First-principles data

crystal; space group; case; theory; remark; computed band gap [eV]; experimental value
PH2F3; Cmcm, #63; pressure: 1.5 GPa; HSE06+D3; -; 8.46; -
C13H6F5NO2; P-1; -; HSE; -; 3.56; -
Ba2FeRuO6; Fm-3m, #225; -; HSE; -; 2.31; -
Br; Immm; -; MVS; -; 0.00; -
CuSiPS; R3m, #160; at the lattice parameters of CuSiAsS; PBE0; -; 1.73; -
YVF5; C2/c, #15; -; HSE; -; 3.79; -
Ag2MnTi2S6; P-31m, #162; -; HSE; -; 0.97; -
orthorhombic lithium magnesium nitride; -; -; HSE; -; 3.49; LiMgN (alloy, Fm-3m): band gap = 3.3 eV
HgZn3Se2Te2; R3m; -; r²SCAN; doubtful: the gap is so narrow that the bands may be crossed or inverted; 0.04; -
orthorhombic cobalt ditelluride; -; -; r²SCAN; -; 0.00; band gap = 0 eV (a metal, no gap)
Cs2AuCl; Cmcm, #63; (001) plane strained biaxially by +1.2%; DD-r2SCANH; -; 1.78; -
Tl2Hg3Te4; C2/c, #15; -; r2SCAN+D4; -; 1.01; optical gap = 0.9 eV (at an unstated temperature)